DFT results

Formula  Symmetry  Case  Theory  Remark  Result  measured
copper palladium oxide CuPd₃O₄  Cmmm  temperature: 300  DFT-HSE06  without scattering by spins  lattice thermal conductivity in its best direction at 300 K by the Boltzmann equation in HSE06 99.18 W/(m K); mean lattice thermal conductivity with one isotope of each element at 300 K by the Boltzmann equation in HSE06 94.80 W/(m K); lattice thermal conductivity along a at 300 K by the Boltzmann equation in HSE06 76.77 W/(m K); lattice thermal conductivity along b at 300 K by the Boltzmann equation in HSE06 99.18 W/(m K); lattice thermal conductivity along c at 300 K by the Boltzmann equation in HSE06 80.41 W/(m K)  -
titanium vanadium telluride Ti₂VTe₄  P-1  biaxially strained by +0.8% in the (001) plane  DFT-PBEsol  -  longest distance from Ti to its first shell of neighbours 2.908 Å; strain normal to the (001) plane -0.759 %  -
Ruddlesden–Popper NaNdO₄Ti  P4/nmm  -  DFT-r2SCAN  -  shear modulus 57.4 GPa; Young's modulus 150 GPa; Poisson ratio 0.30; density 5.14 g/cm³; hydrostatic bulk modulus 125 GPa; universal anisotropy index 0.51  -
HfIrZn intermetallic  Pnma  double counting: fixed, bands: r2scan, kelvin: 600  r2SCAN+DMFT at 600 K with a fixed double counting  -  magnetic ions' share of the states at the poorer edge of the gap by DMFT, taken as 0 if there is no gap or a wide band sets it 0.00 %  -
LiMoFeAl intermetallic  F-43m  -  DFT-r2SCAN  -  mean Bader charge (Li) 0.81 e; mean Bader charge (Mo) -0.09 e; mean Bader charge (Fe) -2.12 e; mean Bader charge (Al) 1.40 e  -
CaCu₃MnO₁₂Ru₃  R-3  -  DFT-HSE06  -  calculated band gap 0.31 eV  -
Mg2Ir5GaB2  P4/mbm  In substituting for Ga, 1 in 4  DFT-PBEsol  doubtful  density of states within about 0.4 eV of the Fermi level 0.308 states/eV per atom  -
Ca₃RhBi₂ intermetallic  Pnma  -  r2SCAN+rVV10  -  field gradient Vzz (Rh) 9.20 ×10²¹ V/m²; field gradient's asymmetry (Rh) 0.57  -
scheelite-type IKO₄  -  V_K defect  r2SCAN with HSE06 band edges  further charges may be stable  zero phonon line (electron capture at charge 0) 2.63 eV; relaxation energy (electron capture at charge 0) 1.89 eV; mean phonon energy (electron capture at charge 0) 47 meV; lower bound on the Huang Rhys factor (electron capture at charge 0) 40.3; classical barrier to nonradiative capture (electron capture at charge 0) 0.07 eV  -
Mg3Zn4  P63/m  -  DFT-r2SCAN  -  shear modulus 16.2 GPa; Young's modulus 44.5 GPa; Poisson ratio 0.37; density 4.68 g/cm³; hydrostatic bulk modulus 57.8 GPa; universal anisotropy index 0.92  -
Ti₂VIr₃ intermetallic  Pmmm  -  DFT-r2SCAN  -  sizes of spin moments (with spin-orbit coupling, V) 0.91 μB; net spin moment (with spin-orbit coupling) 0.90 μB per formula unit  -
PtAsS  Pca21  -  DFT-r2SCAN  -  calculated band gap 0.00 eV  -
Y₂RhAl intermetallic  P2₁/m  -  DFT-r2SCAN  -  permittivity at 633 nm (ε1) -8.4; permittivity at 633 nm (ε2) 14  -
cadmium zinc sulfide CdZn₂S₃  Cc  -  DFT-r2SCAN  -  strongest infrared line 256 cm-1; strongest infrared line's intensity 537 km/mol; total infrared intensity 1660 km/mol; highest polar longitudinal frequency 337 cm-1  -
yttrium scandium telluride Y₃ScTe₄  Cmmm  -  r2SCAN+rVV10  -  volume 28.0 Å³/atom  -
C-type Ce₂O₃  -  -  r2SCAN+U  without LO-TO splitting  highest zone-center phonon 511 cm-1  Ce2O3 (P-3m1): highest zone-centre phonon = 409 cm⁻¹ (powder, Raman spectroscopy)